With PET-OMAD-S (machine-learned potential), we obtain for half-Heusler titanium nickel tin a bulk elastic modulus of 125 GPa. In the lab, it shows a bulk modulus of 124.9 GPa.